Calculated properties

| Formula | Symmetry | System | Functional | Remark | Result | experiment |
|---|---|---|---|---|---|---|
| BaZnTi2N4 | Ama2 | - | r2SCAN | - | calculated Eg^dir 2.24 eV | - |
| Ag5AlS4 | P2_1 | - | r²SCAN+rVV10 | - | calculated Eg^dir 1.19 eV | - |
| SrPbNdCoTi2O9 | Ima2 | - | HSE06 | 4f levels left out | calculated Eg^dir 2.82 eV; bandgap calculated with spin–orbit coupling (SOC) 2.45 eV | - |
| Cr2RuSe4 | P-1 | - | HSE06 | - | calculated Eg^dir 0.86 eV | - |
| Ba2LaWO6 | C2/m | - | HSE06 | - | calculated Eg^dir 1.13 eV | - |
| orthorhombic YbFO | - | - | HSE06 | - | calculated Eg^dir 3.66 eV | optical gap = 2.1 eV (orthorhombic) |
| GaGeSe | R-3m | - | GW (G0W0@r²SCAN) | - | calculated Eg^dir 1.16 eV; QP weight at the VBM 0.77; quasiparticle residue at the bottom of the conduction band 0.79; bandgap calculated with spin–orbit coupling (SOC) 1.13 eV; calculated minimum direct band gap with spin-orbit coupling 1.13 eV | - |
| Cs2MgPuBr6 | Fm-3m | - | HSE06 | - | calculated Eg^dir 1.35 eV | - |
| Au2SnMoS6 | P1 | - | r²SCAN+rVV10 | - | calculated Eg^dir 0.87 eV | - |
| marcasite-type osmium diphosphide | - | based on the r2SCAN crystal structure | evGW0 | - | calculated Eg^dir 1.53 eV | - |
| HfMoO4 | Cmmm | - | HSE06 | - | calculated Eg^dir 1.15 eV | - |
| CrWO4 | Cmmm | - | HSE06 | - | calculated Eg^dir 1.59 eV | - |
| KEuPSe4 | P21/m | on the r2SCAN+rVV10 structure | r²SCAN0 | - | calculated Eg^dir 2.59 eV | band gap = 1.88 eV |
| Rb3HI2 | P-3m1 | - | HSE06 | - | calculated Eg^dir 4.53 eV; bandgap calculated with spin–orbit coupling (SOC) 4.31 eV; calculated minimum direct band gap with spin-orbit coupling 4.46 eV | - |
| SbOF | P21/c | - | vdW-DF-cx | - | calculated Eg^dir 3.36 eV | - |
| InTe | P63/mmc | - | HSE06 | - | calculated Eg^dir 0.92 eV; bandgap calculated with spin–orbit coupling (SOC) 0.81 eV | InTe (P63/mmc): band gap = 2.1 eV (film, 1 layer, scanning tunnelling spectroscopy), band gap = 1.8 eV (film, 2 layers, scanning tunnelling spectroscopy) |
| Sr2SnSe5 | P21212 | - | revPBE | - | calculated Eg^dir 1.01 eV | - |
| RbCdInCl6 | P312 | - | HSE06 | - | calculated Eg^dir 5.07 eV; bandgap calculated with spin–orbit coupling (SOC) 5.04 eV | - |
| Zr2ON2 | P1 | - | r2SCAN | - | calculated Eg^dir 2.21 eV | - |
| CsRbTcF6 | P-31c | - | r2SCAN | - | calculated Eg^dir 4.28 eV | - |
| LiVF4 | P2_1/c | - | HSE06 | - | calculated Eg^dir 3.58 eV | - |
| Ba2Ca2P2S | I4/mmm | - | r²SCAN+rVV10 | - | calculated Eg^dir 0.85 eV | - |
| rock-salt magnesia | - | - | HSE06 | - | calculated Eg^dir 6.54 eV | band gap = 7.77 eV |
| BiGaV2O8 | P-3m1 | - | HSE06 | - | calculated Eg^dir 4.14 eV; bandgap calculated with spin–orbit coupling (SOC) 3.32 eV; calculated minimum direct band gap with spin-orbit coupling 3.48 eV | - |